cubic perovskite lanthanum aluminum oxide | DFT (PBEsol) | volume: 10.7 Å³ per atom; vs lab value: volume = 11.08 Å³/atom (diffraction)
Mn2FeCl6 (Pnnm) | r2SCAN+U+rVV10 | volume: 21.6 Å³ per atom
γ-MoC (P-6m2), at 10 GPa | CHGNet 0.3.0 (machine-learned potential) | volume: 10.2 Å³ per atom
Fe7TiO12 (R3m) | r2SCAN+U | volume: 10.9 Å³ per atom